Simulation summary

Q: What does r²SCAN give for LaNiIn4 (Cmcm)?
A: The rms displacement at 298 K (La, a) is 0.086 Å, the rms displacement at 298 K (La, b) is 0.088 Å, the rms displacement at 298 K (La, c) is 0.104 Å, the rms displacement at 298 K (Ni, a) is 0.097 Å, the rms displacement at 298 K (Ni, b) is 0.094 Å and the rms displacement at 298 K (Ni, c) is 0.092 Å.

Task: estimate the r2SCAN+U result for Cu3AuO2 (R-3m) (temperature: 300).
Answer: lattice thermal conductivity in its best direction at 300 K by the Boltzmann equation in r2SCAN+U 3.00 W/(m K), mean lattice thermal conductivity with one isotope of each element at 300 K by the Boltzmann equation in r2SCAN+U 2.70 W/(m K), share of the heat-carrying phonons' scattering that is by four-phonon collisions at 300 K by the Boltzmann equation in r2SCAN+U 27.4 %, free path beyond which half of the heat is carried at 300 K by the Boltzmann equation in r2SCAN+U 5.0 nm, lattice thermal conductivity along a at 300 K by the Boltzmann equation in r2SCAN+U 3.00 W/(m K) and lattice thermal conductivity along b at 300 K by the Boltzmann equation in r2SCAN+U 3.00 W/(m K)

Q: What does r2SCAN+rVV10 give for platinum disulphide (PtS2) (R-3m) (T = 300 K)?
A: The median speed (heat carriers along the best direction) is 2.8 km/s and the median lifetime (heat carriers along the best direction) is 76 ps.

Task: estimate the r2SCAN+rVV10 result for Ba2OS (Pmn21).
Answer: field gradient Vzz (O) 0.75 ×10²¹ V/m², field gradient's asymmetry (O) 0.02, quadrupole coupling size (O) 0.463 MHz, highest NQR line (O) 0.139 MHz, field gradient Vzz (S) 0.98 ×10²¹ V/m² and field gradient's asymmetry (S) 0.92

Task: estimate the r2SCAN+rVV10 result for La5Pt2O12 (C2/m).
Answer: bulk modulus 141 GPa

Task: estimate the HSE result for orthorhombic lead(II) chromate.
Answer: calculated band gap 2.93 eV
Experimentally, PbCrO4 (monazite, monoclinic P21/n, P21/c) has a band gap of 2.3 eV (optical absorption).

Task: estimate the r2SCAN+rVV10 result for C14H12CoN4O2 (C2/c).
Answer: other spins edge below the valence band top 0.82 eV and other spins edge above the conduction band bottom 0.71 eV

Task: estimate the r²SCAN result for B8O (Cm).
Answer: electron mass (along b) 0.54 m_e, electron mass (at 3° from c) 1.9 m_e and electron mass (at 3° from the normal to the bc plane) 2.8 m_e

Task: estimate the HSEsol result for HfZrInAl (P4mm) (cell parameters taken from HfTiInAl).
Answer: density of states within about 0.2 eV of the Fermi level 0.490 states/eV per atom and mean Fermi velocity 5.397 10⁵ m/s

Q: What does r2SCAN+rVV10 with HSE06 band edges give for a native germanium interstitial in cristobalite-like germanium(IV) selenide (I-42d)?
A: The zero phonon line (hole capture at charge +1) is 1.35 eV, the relaxation energy (hole capture at charge +1) is 0.87 eV, the mean phonon energy (hole capture at charge +1) is 15 meV, the lower bound on the Huang Rhys factor (hole capture at charge +1) is 57.8 and the classical barrier to nonradiative capture (hole capture at charge +1) is 0.07 eV.

Task: estimate the MS2 result for Au3NbSeTe3 (R3m).
Answer: hole mass (harmonic mean over directions) 0.281 m_e

Task: estimate the r²SCAN result for Zr5Os4Ag (P4/mmm).
Answer: calculated band gap 0.00 eV

Q: What does r²SCAN give for MoPt12Cu3 (P4/mmm)?
A: The volume is 14.6 Å³ per atom.

Task: estimate the r²SCAN result for SrMg5 (P6/mmm).
Answer: nearest neighbours (Mg–Mg) 3.08 Å and nearest neighbours (Sr–Mg) 3.58 Å

Task: estimate the r2SCAN+rVV10 with HSE06 band edges result for N on Se's site in Cd2ZnTe2Se (Cmc21).
Answer: transition level above valence band (0/-1) 0.06 eV and transition level below conduction band (0/-1) 1.69 eV

Q: What does r2SCAN+rVV10 give for K2SnSe2 (P21/c)?
A: The volume is 33.8 Å³ per atom.

Q: What does r²SCAN give for MnSc2Se2S2 (Cm)?
A: The bulk over shear modulus is 1.81, the longitudinal sound speed is 5.14 km/s, the transverse sound speed is 2.90 km/s, the mean sound speed is 3.22 km/s, the Debye temperature is 345 K and the minimum lattice thermal conductivity is 0.78 W/(m K).

Q: What does HSE give for Ba2FeRuO6 (Fm-3m)?
A: The calculated least direct gap is 2.31 eV.

Task: estimate the HISS result for Hf2OsIn3 (P63/mmc).
Answer: calculated band gap 0.00 eV

Task: estimate the r²SCAN result for Sc4Te4Se (C2/m).
Answer: volume 26.5 Å³ per atom

Q: What does r²SCAN give for 8H-zinc monosulfide (P63mc) (remark: signs depend on the cell's orientation)?
A: The ions' part of the Pockels coefficient (r33) is -0.51 pm/V, the ions' part of the Pockels coefficient (r13) is 0.27 pm/V and the ions' part of the Pockels coefficient (r51) is 0.27 pm/V.

Q: What does r²SCAN give for Ti2RhGa (P4/mmm)?
A: The mean spins with what they induce (Ti) is 0.69 μB.

Task: estimate the r²SCAN result for Ag2AuIn (I-4m2).
Answer: bulk modulus 103 GPa

Task: estimate the MACE-MPA-0 (machine-learned potential) result for Cu2ZnBr4 (I-42m).
Answer: bulk modulus 19 GPa